r2SCAN+rVV10 predicts that CsAg₃ZrTe₄ (#11) has an avg. Bader vol. (Cs) of 41.9 Å^3, an avg. Bader vol. (Ag) of 21.9 Å^3, an avg. Bader vol. (Zr) of 16.8 Å^3 and an avg. Bader vol. (Te) of 43.4 Å^3.
r²SCAN predicts that Li₅Zr₃S₈ (#166) has a per-atom electron population of the occupied Zr(4d) states of 2.7, a per-atom electron population of the occupied S(3p) states of 4.9 and a sulfur 3p band centre (filled states only, Fermi level at zero) of -3.88 eV.
r²SCAN predicts that FePd4Ni4 (I4/mmm) (-1.5% biaxial strain in the (110) plane) has a density of states within about 0.2 eV of the Fermi energy of 0.814 states/eV per atom, a spin polarisation in the vicinity of the Fermi level of -68.33 %, a highest spin magnetic moment among all atomic sites of 3.380 Bohr magnetons, a strain energy E_s of 4.557 meV atom⁻¹ and an average in-plane stress (tensile positive) of -3.731 GPa.
r²SCAN gives MgTiRhAl (#216) (at T = 300 K) a median MFP of heat-carrying phonons of 37 nm, a κ-weighted median phonon speed of 3.3 km s⁻¹ and a median lifetime of heat-carrying phonons of 11 ps.
HSE predicts that a V_Au center in K₃Au₃Sb₂ (#166) (remark: further charges may be stable) has a transition level ε(1+/1-) measured from the VBM of 0.73 eV and a transition level ε(1+/1-) measured down from the CBM of 0.66 eV.
r2SCAN+rVV10 gives C₆H₁₃Cl₂CoN₅O₄ (#2) a net magnetization of 0.0 Bohr magnetons per atom.
r²SCAN gives TiMnRhSi (F-43m) a heat of formation of -0.7 eV atom⁻¹.
r2SCAN+rVV10 predicts that La₃MgAlSe₇ (#173) has a root-mean-square displacement of selenium along the c axis at 298 K of 0.099 Å and an rms displacement of Se perpendicular to c at 298 K of 0.096 Å.
PBEsol+D3(BJ) predicts that HgTe (P42/mnm) (+1.5% biaxial strain in the (001) plane) (remark: without LO-TO splitting) has a highest phonon wavenumber at q = 0 (without LO–TO splitting) of 147 cm^-1. In experiments on HgTe (zinc blende, F-43m), the highest zone-centre phonon is 116 cm⁻¹ (film, 1.5 K, resonant Raman scattering).
r2SCAN+rVV10 with HSE06 band edges gives an In_Cd center in zinc-blende cadmium(II) telluride a transition level ε(1+/0) measured from the VBM of 1.56 eV and a transition level ε(1+/0) measured down from the CBM of 0.01 eV. In experiments on CdTe (F-43m), the defect level below the conduction band is 0.01 eV (for In, donor, electrical measurements) and the defect level below the conduction band is 14 meV (for In, donor, Cd site).
TPSS predicts that C10H10Br2N2Pd (C2/m) (-3% biaxial strain in the (100) plane) has a calculated smallest valence-to-conduction band gap at the same k-point of 2.255 eV.
PBEsol+DMFT gives MgZnZrTiN₄ (#10) a largest long-lived d-shell local moment in the paramagnetic state of 0.014 Bohr magnetons and a maximum short-time (τ = 0) d-shell moment of 1.308 Bohr magnetons.